Calculated properties

1. cadmium thioindate (space group Fd-3m, cubic): r²SCAN modulus of elasticity in shear 24.5 GPa, modulus of elasticity 66.1 GPa, transverse contraction ratio 0.35, mass per unit volume 4.80 g/cm^3, hydrostatic bulk modulus 73.5 GPa, A^U 1.8; vs observed: density 4.93 g/cm³ (spinel), bulk modulus 78 GPa (powder, high-pressure X-ray diffraction)
2. Au<sub>2</sub>Ga<sub>2</sub>Sn (space group P6<sub>3</sub>/mmc, hexagonal): r²SCAN 5d orbital population per Au atom (occupied states) 9.5, occupied Au 5d band centre relative to E<sub>F</sub> -5.58 eV, 4s orbital population per Ga atom (occupied states) 1.3, occupied Ga 4s band centre relative to E<sub>F</sub> -6.35 eV, 4p orbital population per Ga atom (occupied states) 2.0, occupied Ga 4p band centre relative to E<sub>F</sub> -4.02 eV
3. Ba<sub>3</sub>NbP<sub>3</sub>O (space group Pnma, orthorhombic): r2SCAN+rVV10 one-dimensional rms displacement of Ba atoms at 298 K 0.109 Å, one-dimensional rms displacement of Nb atoms at 298 K 0.089 Å, one-dimensional rms displacement of P atoms at 298 K 0.113 Å, one-dimensional rms displacement of O atoms at 298 K 0.103 Å
4. antiperovskite tetrairon mononitride: HSEsol cell volume per atom 10.8 Å³/atom; vs observed: Fe4N (P-43m): volume 10.89 Å³/atom (diffraction)
5. MgV3O7 (space group Pnma), (110) surface, ending in O over V and 2 O, from the bulk band edges: HSE06 E<sub>vac</sub> − E<sub>CBM</sub> 3.39 eV
6. Ba<sub>2</sub>SrB<sub>3</sub>O<sub>3</sub>N<sub>3</sub> (space group Cc, monoclinic): HSE06 E<sub>f</sub> -1.97 eV atom⁻¹
7. Cs<sub>3</sub>Ca<sub>2</sub>MgCl<sub>9</sub> (space group P-3m1, trigonal): r2SCAN+rVV10 one-dimensional rms displacement of Cs atoms at 298 K 0.154 Å, one-dimensional rms displacement of Ca atoms at 298 K 0.101 Å, one-dimensional rms displacement of Mg atoms at 298 K 0.106 Å, one-dimensional rms displacement of Cl atoms at 298 K 0.155 Å
8. Y<sub>5</sub>Rh<sub>6</sub>Zn (space group Immm, orthorhombic): r²SCAN C<sub>abs</sub>/V of a small sphere in water (400–700 nm) 21 μm²/μm³, C<sub>abs</sub>/V of a small sphere in water (700–1350 nm) 5.8 μm²/μm³
9. SrPb<sub>2</sub>PuO<sub>6</sub> (space group C2/m, monoclinic): r²SCAN E<sub>f</sub> -2.26 eV atom⁻¹
10. La<sub>3</sub>Au<sub>2</sub>As<sub>4</sub>, (010) surface slab, thickness ≈ 8 Å, indices referred to the ordered cell, P substituted for the outermost As: PBEsol electronic density of states near the Fermi level (within about 0.2 eV) 0.273 states/eV per atom
11. silver gallate (space group Pna2<sub>1</sub>, orthorhombic): PBEsol (remark: doubtful: the gap is so narrow that the bands may be inverted) hole effective mass (harmonic mean over directions) 6.346 mₑ
12. V<sub>3</sub>WRe<sub>5</sub>Al (space group I4/mmm, tetragonal), (001) facet: LDA surface energy σ 3.61 J/m2
13. MnNpF<sub>6</sub> (space group Fm-3m, cubic): r2SCAN+U μ<sub>0M</sub> 0.60 T
14. CaY2AgAu2Al3 (space group Amm2): r²SCAN real part of the dielectric constant at a wavelength of 633 nm -3.3, imaginary part of the dielectric constant at a wavelength of 633 nm 15
15. FeSn4 (space group I4/mmm): HSE06 electronic density of states near the Fermi level (within about 0.4 eV) 0.277 states/eV per atom, maximum zone-centre vibrational frequency of the computational cell 238.6 cm-1
16. SnPb3STeSe2 (space group Pmm2): PET-OMat-S (machine-learned potential) maximum zone-centre vibrational frequency of the computational cell 174.8 cm-1, ΔH<sub>mix</sub> relative to SnPb<sub>3</sub>STe<sub>3</sub> (Pmm2) and SnPb<sub>3</sub>SSe<sub>3</sub> (Pmm2) 9.128 meV per atom